CrPt12Sn3 in P4/mmm by DFT-PBEsol => V/N 15.7 Å3/atom
rutile GeO₂ in P4₂/mnm, tetragonal, neutral vacant germanium site, at the Ge-rich extreme by DFT-r2SCAN => defect formation energy 11.65 eV
triclinic Sn₂Hg₃Ag₄Se₉ in P1, triclinic by DFT-r2SCAN => ρ 6.55 g/cm^3, formation energy ΔE_cp relative to the most competing phases 19 meV per atom, crystal binding energy relative to isolated atoms 2.61 eV atom⁻¹
Ti₃SiC₂(0001) (P6₃/mmc) covered by LaTe(100) (Fm3̄m) by r²SCAN+rVV10 => ideal work of separation (W_sep) 2.02 J/m^2, shortest interatomic distance across the interface 2.97 Å, work function of LaTe minus that of Ti₃SiC₂ -2.16 eV
zinc-blende InP, selenium at the phosphorus position paired with magnesium at the indium position by DFT-HSE06 => pairing energy for Fermi level at the valence band maximum (> 0 is attractive) 0.54 eV, pairing energy for Fermi level in the middle of the gap (> 0 is attractive) 0.54 eV, pairing energy for Fermi level at the conduction band minimum (> 0 is attractive) 0.54 eV, pairing energy for neutral defects (> 0 is attractive) 1.89 eV
4H-PbI₂ by r²SCAN+rVV10 => formation energy -0.73 eV atom⁻¹; vs measured: PbI2 (CdI2 type, P-3m1): formation enthalpy = -175 kJ/mol
trigonal ordered ZnSe₀.₅Te₀.₅ in P3m1, trigonal by DFT-PBEsol (remark: without LO-TO splitting) => highest phonon wavenumber at q = 0 (without LO–TO splitting) 230 cm⁻¹
Cd3SiS2F6 in P-3m1 by r²SCAN+D3(BJ) => hole effective mass m_h* harmonically averaged over directions 1.167 m_e
Nb3Sb in Pm-3n, (100) surface, ending in Nb over Nb2Sb by DFT-r2SCAN => work function 3.59 eV
antiperovskite InLa₃O in Pm3̄m, cubic by linear response in r²SCAN => electron-phonon coupling constant 0.32
DyNiIn2 in Cmcm by DFT-r2SCAN => spectral reflectance R(λ) at 450 nm 46 %, spectral reflectance R(λ) at 550 nm 52 %, spectral reflectance R(λ) at 633 nm 53 %, spectral reflectance R(λ) at 650 nm 54 %
La8Sb3Te4Se in R-3m, 121Sb Mössbauer spectrum by r²SCAN+rVV10 => Sb Mössbauer isomer shift with respect to InSb 1.21 mm/s, Sb quadrupole interaction eQV_zz 0.55 mm/s, antimony electric field gradient (V_zz) -1.25 ×10²¹ V/m², asymmetry parameter η of the Sb EFG tensor 0.81
C34H22N6O14Zn4 in P-1 by r²SCAN+rVV10 => elastic stiffness C44 24.0 GPa, elastic stiffness C55 21.9 GPa, elastic stiffness C66 20.5 GPa, elastic stiffness C14 -5.9 GPa, elastic stiffness C15 -8.5 GPa, elastic stiffness C16 -4.8 GPa
monoclinic HfO₂ in P2₁/c, monoclinic, zirconium at the hafnium position paired with tantalum at the hafnium position by DFT-HSE06 => pairing energy for Fermi level at the host's own trapped hole's level (> 0 is attractive) 0.01 eV, pairing energy for Fermi level in the middle of the gap (> 0 is attractive) 0.01 eV, pairing energy for Fermi level at the conduction band minimum (> 0 is attractive) -0.07 eV, pairing energy for neutral defects (> 0 is attractive) 0.01 eV
tetragonal Bi₂RuNiZr₂ in I4̄2d, tetragonal by DFT-r2SCAN => bulk elastic modulus 127 GPa
TiNiSi in P-62m by DFT-PBEsol => V/N 12.8 Å3/atom; vs measured: TiNiSi (Pnma): volume = 13.19 Å³/atom (diffraction)